ordered SrTe0.5Se0.25S0.25 in No. 10
functional: r²SCAN+rVV10
shear modulus of elasticity: 27.6 GPa
elastic modulus (E): 68.0 GPa
lateral contraction ratio ν: 0.23
mass per unit volume: 4.55 g cm⁻³
hydrostatic bulk modulus: 42.5 GPa
universal anisotropy factor A_U: 0.72

Cs2NpO4 in No. 139
functional: r²SCAN+rVV10
shear modulus of elasticity: 26 GPa
elastic modulus (E): 67 GPa

DySnZr in No. 139
functional: DFT-r2SCAN
shear modulus of elasticity: 41 GPa
elastic modulus (E): 105 GPa

As2Ba3NSr in No. 71
functional: r²SCAN+rVV10
shear modulus of elasticity: 22.9 GPa
elastic modulus (E): 57.7 GPa
lateral contraction ratio ν: 0.26
mass per unit volume: 5.06 g cm⁻³
hydrostatic bulk modulus: 39.3 GPa
universal anisotropy factor A_U: 0.31

Ge2InNbO8 in No. 119
functional: DFT-r2SCAN
shear modulus of elasticity: 83.4 GPa
elastic modulus (E): 222 GPa
lateral contraction ratio ν: 0.33
mass per unit volume: 5.82 g cm⁻³
hydrostatic bulk modulus: 212 GPa
universal anisotropy factor A_U: 1.0

Ga3RhSr in No. 194
functional: DFT-r2SCAN
shear modulus of elasticity: 35.3 GPa
elastic modulus (E): 91.6 GPa
lateral contraction ratio ν: 0.30
mass per unit volume: 6.65 g cm⁻³
hydrostatic bulk modulus: 74.8 GPa
universal anisotropy factor A_U: 0.37

Zr27VTe26 in P-6m2
functional: DFT-PBEsol
shear modulus of elasticity: 58 GPa
elastic modulus (E): 146 GPa

Co2InU2 in No. 127
functional: DFT-r2SCAN
shear modulus of elasticity: 22.4 GPa
elastic modulus (E): 62.0 GPa
lateral contraction ratio ν: 0.38
mass per unit volume: 12.6 g cm⁻³
hydrostatic bulk modulus: 85.7 GPa
universal anisotropy factor A_U: 12

beta-Ag2MoO4
functional: DFT-r2SCAN
shear modulus of elasticity: 11.2 GPa
elastic modulus (E): 32.3 GPa
lateral contraction ratio ν: 0.44
mass per unit volume: 6.21 g cm⁻³
hydrostatic bulk modulus: 84.5 GPa
universal anisotropy factor A_U: 0.16
experimental value: density 6.18 g/cm³ (cubic, 298 K)

Ca2CuO8P2 in No. 2
functional: DFT-r2SCAN
shear modulus of elasticity: 30.4 GPa
elastic modulus (E): 79.6 GPa
lateral contraction ratio ν: 0.31
mass per unit volume: 3.29 g cm⁻³
hydrostatic bulk modulus: 62.3 GPa
universal anisotropy factor A_U: 1.2

Bi2GeLa6Te3 in No. 12
functional: r²SCAN+rVV10
shear modulus of elasticity: 31.7 GPa
elastic modulus (E): 80.2 GPa
lateral contraction ratio ν: 0.26
mass per unit volume: 6.90 g cm⁻³
hydrostatic bulk modulus: 56.9 GPa
universal anisotropy factor A_U: 1.8

Mo5B2P in I4/mcm
functional: DFT-r2SCAN
shear modulus of elasticity: 131 GPa
elastic modulus (E): 341 GPa
lateral contraction ratio ν: 0.30
mass per unit volume: 8.94 g cm⁻³
hydrostatic bulk modulus: 290 GPa
universal anisotropy factor A_U: 0.22

K3Gd(PO4)2 in P21/m
functional: DFT-r2SCAN
shear modulus of elasticity: 32.0 GPa
elastic modulus (E): 81.4 GPa
lateral contraction ratio ν: 0.27
mass per unit volume: 3.92 g cm⁻³
hydrostatic bulk modulus: 57.9 GPa
universal anisotropy factor A_U: 0.45

Al2CO in Pna21
functional: DFT-r2SCAN
shear modulus of elasticity: 92.3 GPa
elastic modulus (E): 233 GPa
lateral contraction ratio ν: 0.26
mass per unit volume: 3.06 g cm⁻³
hydrostatic bulk modulus: 164 GPa
universal anisotropy factor A_U: 0.08
experimental value: Al2CO (wurtzite type, P63mc): density 3.09 g/cm³ (X-ray density, x-ray diffraction)

O3SrTi in No. 148
functional: DFT-r2SCAN
shear modulus of elasticity: 54.2 GPa
elastic modulus (E): 143 GPa
lateral contraction ratio ν: 0.32
mass per unit volume: 4.61 g cm⁻³
hydrostatic bulk modulus: 127 GPa
universal anisotropy factor A_U: 1.1
experimental value: O3SrTi (Pm-3m): shear modulus 115 GPa, Young's modulus 285 GPa, Poisson's ratio 0.23, bulk modulus 176 GPa; O3SrTi (cubic, Pm-3m): density 5.116 g/cm³ (single crystal, 293 K)

B3MoY in No. 11
functional: DFT-r2SCAN
shear modulus of elasticity: 162 GPa
elastic modulus (E): 385 GPa